First-principles data

Na2LiLaBr6 in R3 was studied in r²SCAN+rVV10, where its principal EFG component V_zz at the Li site equals 0.005 ×10²¹ V/m², its electric field gradient asymmetry η at the lithium nucleus equals 0.00, its absolute value of the nuclear quadrupole coupling constant of lithium equals 0.0050 MHz, its highest Li NQR frequency equals 0.0025 MHz, its principal EFG component V_zz at the La site equals 0.40 ×10²¹ V/m² and its electric field gradient asymmetry η at the lanthanum nucleus equals 0.00.

Measurements on BaSO4 (Pnma) find a field gradient asymmetry of 0.68 (for S, by solid-state NMR). barium sulfate (BaSO4) in Pnma was studied in r2SCAN, where its principal EFG component V_zz at the Ba site equals -6.26 ×10²¹ V/m², its electric field gradient asymmetry η at the barium nucleus equals 0.94, its absolute value of the nuclear quadrupole coupling constant of barium equals 35.7 MHz, its highest Ba NQR frequency equals 20.3 MHz, its principal EFG component V_zz at the S site equals -0.83 ×10²¹ V/m² and its electric field gradient asymmetry η at the sulfur nucleus equals 0.79.

Within r2SCAN, K3AgF4 in I4/mmm is found to have a principal EFG component V_zz at the Ag site of -5.73 ×10²¹ V/m² and an electric field gradient asymmetry η at the silver nucleus of 0.00.

FrLiMnSe2 in I-4m2 was studied in r²SCAN+rVV10, where its principal EFG component V_zz at the Mn site equals 2.36 ×10²¹ V/m², its electric field gradient asymmetry η at the manganese nucleus equals 0.00, its absolute value of the nuclear quadrupole coupling constant of manganese equals 18.8 MHz, its highest Mn NQR frequency equals 5.64 MHz, its principal EFG component V_zz at the Se site equals 7.27 ×10²¹ V/m² and its electric field gradient asymmetry η at the selenium nucleus equals 0.70.

Within r2SCAN, YRu2Al2B in P4/mmm is found to have a principal EFG component V_zz at the Al site of -1.03 ×10²¹ V/m², an electric field gradient asymmetry η at the aluminum nucleus of 0.00, an absolute value of the nuclear quadrupole coupling constant of aluminum of 3.66 MHz, a highest Al NQR frequency of 1.10 MHz, a principal EFG component V_zz at the B site of 1.56 ×10²¹ V/m² and an electric field gradient asymmetry η at the boron nucleus of 0.00.

Within r2SCAN, YIrAl4Ge2 in R-3m is found to have a principal EFG component V_zz at the Y site of 1.30 ×10²¹ V/m², an electric field gradient asymmetry η at the yttrium nucleus of 0.00, a principal EFG component V_zz at the Ge site of -1.45 ×10²¹ V/m², an electric field gradient asymmetry η at the germanium nucleus of 0.00, an absolute value of the nuclear quadrupole coupling constant of germanium of 6.86 MHz and a highest Ge NQR frequency of 1.14 MHz.

MgCo6Ga5 in Immm was studied in r2SCAN, where its principal EFG component V_zz at the Mg site equals -0.08 ×10²¹ V/m², its electric field gradient asymmetry η at the magnesium nucleus equals 0.16, its absolute value of the nuclear quadrupole coupling constant of magnesium equals 0.391 MHz and its highest Mg NQR frequency equals 0.117 MHz.

Cs8AmO6 in R-3 was studied in r²SCAN+rVV10, where its principal EFG component V_zz at the O site equals 2.55 ×10²¹ V/m², its electric field gradient asymmetry η at the oxygen nucleus equals 0.17, its absolute value of the nuclear quadrupole coupling constant of oxygen equals 1.58 MHz and its highest O NQR frequency equals 0.471 MHz.

Within r²SCAN+rVV10, K2CdZn2Te4 in C2/m is found to have a principal EFG component V_zz at the K site of -0.27 ×10²¹ V/m², an electric field gradient asymmetry η at the potassium nucleus of 0.81, an absolute value of the nuclear quadrupole coupling constant of potassium of 0.391 MHz, a highest K NQR frequency of 0.216 MHz, a principal EFG component V_zz at the Cd site of 15.0 ×10²¹ V/m² and an electric field gradient asymmetry η at the cadmium nucleus of 0.04.

Experimentally, SrZrO3 (Pnma) has a field gradient asymmetry of 0.62 (for Sr, by nuclear magnetic resonance) and a quadrupole coupling of 31.2 MHz (for Sr, for ⁸⁷Sr, by nuclear magnetic resonance). strontium zirconate (SrZrO3) in P4/mbm was studied in r2SCAN, where its principal EFG component V_zz at the Sr site equals 8.89 ×10²¹ V/m², its electric field gradient asymmetry η at the strontium nucleus equals 0.51, its absolute value of the nuclear quadrupole coupling constant of strontium equals 65.5 MHz, its highest Sr NQR frequency equals 10.7 MHz, its principal EFG component V_zz at the Zr site equals 0.39 ×10²¹ V/m² and its electric field gradient asymmetry η at the zirconium nucleus equals 0.00.

C15H18BrNO4S in P2_1 was studied in r²SCAN+rVV10, where its principal EFG component V_zz at the N site equals -10.8 ×10²¹ V/m², its electric field gradient asymmetry η at the nitrogen nucleus equals 0.08, its absolute value of the nuclear quadrupole coupling constant of nitrogen equals 5.31 MHz, its highest N NQR frequency equals 4.09 MHz, its principal EFG component V_zz at the S site equals -27.8 ×10²¹ V/m² and its electric field gradient asymmetry η at the sulfur nucleus equals 0.60.

Ti2Ta6V in C2/m was studied in r2SCAN, where its principal EFG component V_zz at the Ti site equals -0.66 ×10²¹ V/m², its electric field gradient asymmetry η at the titanium nucleus equals 0.53, its absolute value of the nuclear quadrupole coupling constant of titanium equals 3.94 MHz, its highest Ti NQR frequency equals 0.819 MHz, its principal EFG component V_zz at the V site equals -0.88 ×10²¹ V/m² and its electric field gradient asymmetry η at the vanadium nucleus equals 0.86.

Mg5Nb3N8 in R-3m was studied in r2SCAN, where its principal EFG component V_zz at the Nb site equals 4.13 ×10²¹ V/m², its electric field gradient asymmetry η at the niobium nucleus equals 0.09, its absolute value of the nuclear quadrupole coupling constant of niobium equals 31.9 MHz and its highest Nb NQR frequency equals 5.32 MHz.

manganese(II) hexafluoroarsenate (Mn(AsF6)2) in P-1 was studied in r²SCAN+U+rVV10, where its principal EFG component V_zz at the Mn site equals -0.98 ×10²¹ V/m², its electric field gradient asymmetry η at the manganese nucleus equals 0.73, its absolute value of the nuclear quadrupole coupling constant of manganese equals 7.85 MHz, its highest Mn NQR frequency equals 2.17 MHz, its principal EFG component V_zz at the As site equals 3.04 ×10²¹ V/m² and its electric field gradient asymmetry η at the arsenic nucleus equals 0.23.

Within r²SCAN+U+rVV10, K2Mn3I8 in C2/m is found to have a principal EFG component V_zz at the K site of -1.31 ×10²¹ V/m², an electric field gradient asymmetry η at the potassium nucleus of 0.01, an absolute value of the nuclear quadrupole coupling constant of potassium of 1.91 MHz and a highest K NQR frequency of 0.957 MHz.

MnRhCuZn in I-4m2 was studied in r2SCAN, where its principal EFG component V_zz at the Mn site equals -1.59 ×10²¹ V/m², its electric field gradient asymmetry η at the manganese nucleus equals 0.00, its absolute value of the nuclear quadrupole coupling constant of manganese equals 12.7 MHz, its highest Mn NQR frequency equals 3.80 MHz, its principal EFG component V_zz at the Rh site equals 3.18 ×10²¹ V/m² and its electric field gradient asymmetry η at the rhodium nucleus equals 0.00.